Calculated properties

1. Sr3TcH7 [P6_3/mmc]: r2SCAN shifted to the HSE06 gap long-wavelength limit of the optical refractive index n∞ 2.03, electronic contribution to the dielectric constant 4.14, n at 589 nm 2.17, birefringence in the long-wavelength limit 0.010, birefringence Δn at 589 nm 0.033, photon energy at which the direct absorption coefficient reaches 1 μm⁻¹ 2.38 eV
2. C8H7N9O8 [P-1]: r2SCAN+rVV10 shifted to the HSE06 gap long-wavelength limit of the optical refractive index n∞ 1.79, electronic contribution to the dielectric constant 3.20, n at 589 nm 1.84, birefringence in the long-wavelength limit 0.257, birefringence Δn at 589 nm 0.293, Abbe number Vd 18
3. α-FASI [Amm2]: r2SCAN shifted to the HSE06 gap long-wavelength limit of the optical refractive index n∞ 2.50, electronic contribution to the dielectric constant 6.27, n at 589 nm 3.05, birefringence in the long-wavelength limit 0.100, birefringence Δn at 589 nm 0.113, photon energy at which the direct absorption coefficient reaches 1 μm⁻¹ 1.21 eV; vs measured: HC(NH2)2SnI3 (Amm2): electronic permittivity 8 (film, doped, Drude-Lorentz fit of mid-infrared reflectance near 1710 cm-1)
4. LiScUSe4 [Imma]: r2SCAN+rVV10 shifted to the HSE06 gap long-wavelength limit of the optical refractive index n∞ 2.46, electronic contribution to the dielectric constant 6.03, n at 589 nm 2.79, birefringence in the long-wavelength limit 0.098, birefringence Δn at 589 nm 0.373, photon energy at which the direct absorption coefficient reaches 1 μm⁻¹ 2.08 eV
5. Cs2HgSb4S8 [P-1]: r2SCAN+rVV10 shifted to the HSE06 gap long-wavelength limit of the optical refractive index n∞ 2.48, electronic contribution to the dielectric constant 6.15, n at 589 nm 2.71, birefringence in the long-wavelength limit 0.164, birefringence Δn at 589 nm 0.226, photon energy at which the direct absorption coefficient reaches 1 μm⁻¹ 2.68 eV
6. RbK3As2O5 [Cm]: r2SCAN shifted to the HSE06 gap long-wavelength limit of the optical refractive index n∞ 1.71, electronic contribution to the dielectric constant 2.92, n at 589 nm 1.74, birefringence in the long-wavelength limit 0.078, birefringence Δn at 589 nm 0.094, Abbe number Vd 27
7. C12H6O2Br4 [C2]: r2SCAN+rVV10 shifted to the HSE06 gap long-wavelength limit of the optical refractive index n∞ 1.90, electronic contribution to the dielectric constant 3.62, n at 589 nm 1.97, birefringence in the long-wavelength limit 0.358, birefringence Δn at 589 nm 0.417, Abbe number Vd 18
8. PdSe2S4Cl2 [P-1]: r2SCAN+rVV10 shifted to the HSE06 gap long-wavelength limit of the optical refractive index n∞ 2.48, electronic contribution to the dielectric constant 6.15, n at 589 nm 2.71, birefringence in the long-wavelength limit 0.582, birefringence Δn at 589 nm 0.741, photon energy at which the direct absorption coefficient reaches 1 μm⁻¹ 2.39 eV
9. C6H4CuN6O2 [P2_1/m]: r2SCAN+rVV10 shifted to the HSE06 gap long-wavelength limit of the optical refractive index n∞ 1.69, electronic contribution to the dielectric constant 2.87, n at 589 nm 1.72, birefringence in the long-wavelength limit 0.131, birefringence Δn at 589 nm 0.136, Abbe number Vd 31
10. MnZn2H5 [Imm2]: r2SCAN shifted to the HSE06 gap long-wavelength limit of the optical refractive index n∞ 2.36, electronic contribution to the dielectric constant 5.58, n at 589 nm 2.45, birefringence in the long-wavelength limit 0.017, birefringence Δn at 589 nm 0.026, photon energy at which the direct absorption coefficient reaches 1 μm⁻¹ 2.93 eV
11. PdSBrCl [P-1]: r2SCAN+rVV10 shifted to the HSE06 gap long-wavelength limit of the optical refractive index n∞ 2.54, electronic contribution to the dielectric constant 6.43, n at 589 nm 2.85, birefringence in the long-wavelength limit 0.524, birefringence Δn at 589 nm 0.662, photon energy at which the direct absorption coefficient reaches 1 μm⁻¹ 2.49 eV
12. Rb2K2O(NO2)2 [Immm]: r2SCAN shifted to the HSE06 gap long-wavelength limit of the optical refractive index n∞ 1.59, electronic contribution to the dielectric constant 2.52, n at 589 nm 1.48, birefringence in the long-wavelength limit 0.213, birefringence Δn at 589 nm 0.025, photon energy at which the direct absorption coefficient reaches 1 μm⁻¹ 1.64 eV